When FrAs4O6Cl (space group P6/mmm) is calculated with r2SCAN+rVV10, the main component Vzz of the EFG tensor at Fr is -2.92 ×10²¹ V/m², the Fr quadrupolar asymmetry parameter ηQ is 0.00, the main component Vzz of the EFG tensor at As is -25.3 ×10²¹ V/m², the As quadrupolar asymmetry parameter ηQ is 0.00, the As quadrupolar coupling constant CQ (absolute value) is 190 MHz and the highest NQR transition frequency for As is 95.1 MHz.
We ran r2SCAN with HSE06 band edges on a phosphorus dopant on a selenium site (P_Se) in TlPt2Se3 (space group P-3m1, trigonal) and found that its PL FWHM (300 K, electron capture, initial charge 0) is 0.23 eV.
When K3CePu2S6 (space group C2/m, monoclinic) is calculated with r2SCAN+rVV10, the nearest-neighbour bond length d(Pu–S) is 2.82 Å, the nearest-neighbour bond length d(Ce–S) is 2.86 Å and the nearest-neighbour bond length d(K–S) is 3.17 Å.
We ran r²SCAN on CoCuPd8 (space group Cmmm, orthorhombic) (at 3 GPa) and found that its density of states N(E) averaged over approximately EF ± 0.2 eV is 1.060 states/eV per atom, its spin polarisation near the Fermi level is -57.12 % and its largest on-site spin moment is 2.377 Bohr magnetons.
We ran LDA+SOC on Sc3CoPt2 (space group P4/mmm, tetragonal) and found that its magnetic moment per atom is 0.0 μ_B/atom.
We ran HSE12s on Ra2NaAg3Si2S8 (space group P2, monoclinic) and found that its absorption edge at α = 10 μm⁻¹ is 4.071 eV, its reflectance at 589 nm is 17.45 %, its refractive index n (λ = 589 nm) is 2.435, its imaginary refractive index (589 nm) is 0.000, its refractive index n (λ = 193 nm) is 2.752 and its imaginary refractive index (193 nm) is 1.387.
We ran r²SCAN on Sr2BN2Cl (space group Pnma, orthorhombic) and found that its formation enthalpy is -1.7 eV atom⁻¹.
We ran r²SCAN on MnNi4Rh (space group C2/m, monoclinic) and found that its m(Mn) is 3.64 Bohr magnetons and its m(Rh) is 0.67 Bohr magnetons.
When MgAl2GeN4 (space group I-42m, tetragonal) is calculated with GGA-PBEsol, the C33 is 233.4 GPa, the C44 is 154.6 GPa, the ν_VRH is 0.268, the polycrystalline P-wave velocity is 8.965 km/s, the polycrystalline transverse sound velocity is 5.048 km/s and the ΘD (elastic) is 749.6 K.
In experiments on In2Se3 (R3m), the bulk modulus is 40 GPa (3-layer polytype, powder, synchrotron XRD in diamond anvil cell). When indium(III) selenide (space group R3m, rhombohedral) is calculated with r2SCAN+rVV10, the bulk modulus K is 35 GPa.
When TaCo4Al5 (space group P4/mmm) is calculated with r²SCAN, the formation enthalpy is -0.5 eV atom⁻¹.
We ran r²SCAN on the ZnO(0001)/Hf2Ga interface and found that its interfacial energy σ is -5.59 J/m^2.
We ran r²SCAN on MgZnGa2 (space group P4/mmm, tetragonal) and found that its main component Vzz of the EFG tensor at Mg is 0.04 ×10²¹ V/m², its Mg quadrupolar asymmetry parameter ηQ is 0.00, its Mg quadrupolar coupling constant CQ (absolute value) is 0.209 MHz, its highest NQR transition frequency for Mg is 0.063 MHz, its main component Vzz of the EFG tensor at Ga is 2.38 ×10²¹ V/m² and its Ga quadrupolar asymmetry parameter ηQ is 0.21.
We ran HSE06+D3 on Ga2TeS (space group P-3m1, trigonal) (-1.6% uniaxial strain along [1-100]) and found that its calculated minimum vertical band gap is 0.633 eV, its elastic strain energy is 1.508 meV per atom and its uniaxial stress (tension positive) is -1.557 GPa.
We ran r2SCAN+SOC on KAg2SbS4 (space group I-42m, tetragonal) (remark: The undoped crystal's own electrons and holes change the coefficient by 10 μV/K or more up to 10¹⁹ per cm³ at 900 K, and the second set's often at heavier doping and lower temperature too. Those values hang on the gap, and on giving electrons and holes the same relaxation time. r2SCAN usually makes a gap too narrow. HSE06 gives these bands a gap of 1.28 eV) and found that its ni(300 K) is 4.4e+13 cm^-3, its ni(600 K) is 5.2e+16 cm^-3 and its ni(900 K) is 7.9e+17 cm^-3.
We ran r2SCAN+rVV10 shifted to the HSE06 gap on K3Sm2SbTe6 (space group C2/m, monoclinic) (remark: 4f levels left out) and found that its calculated absorption onset relative to the band gap is 0.12 eV, its photon energy at which the direct absorption coefficient reaches 10 μm⁻¹ is 2.54 eV, its α at 589 nm (direct transitions only) is 0.00 per μm and its theoretical maximum power conversion efficiency of a 0.5 μm thick solar cell from direct absorption is 11.7 %.
We ran MACE-MPA-0 (machine-learned potential) on Nb4Pt (space group C2/m, monoclinic) and found that its lowest zone-center optical phonon frequency (negative if imaginary) is 84.42 cm-1.
We ran r²SCAN on the (110) surface of Hf2FeCu (space group P4/mmm) (8.8 Å film) and found that its magnetic moment per atom is 0.1 μ_B/atom.
We ran vdW-DF-cx on a (110)-oriented surface of Ag3GeS4 (space group Pmn2_1, orthorhombic) (10.2 Å film) and found that its CBM depth below vacuum is 5.7 eV.
When LaAl4 (space group Imma, orthorhombic) is calculated with r²SCAN, the bulk modulus K is 71 GPa.
When CuGa2Te4 (space group Aem2, orthorhombic) is calculated with GGA-PBEsol, the formation enthalpy is -0.2 eV atom⁻¹.
When VMoN2 (space group P6_3/mmc, hexagonal) is calculated with HSE, the calculated band gap is 0.0 eV.
We ran r2SCAN+rVV10 on Mg3MnTe4 (space group P-4m2) and found that its CBM effective mass is 2.00 m0.
In the lab, Tl2SnAs2S6 (P-3) shows a density of 5.24 g/cm³ (erniggliite, X-ray density). When erniggliite (Tl2SnAs2S6) is calculated with r2SCAN+rVV10, the shear modulus is 18.3 GPa, the tensile modulus is 47.1 GPa, the Poisson ratio is 0.29, the density ρ is 5.22 g/cm³, the incompressibility K is 33.2 GPa and the A^U is 1.2.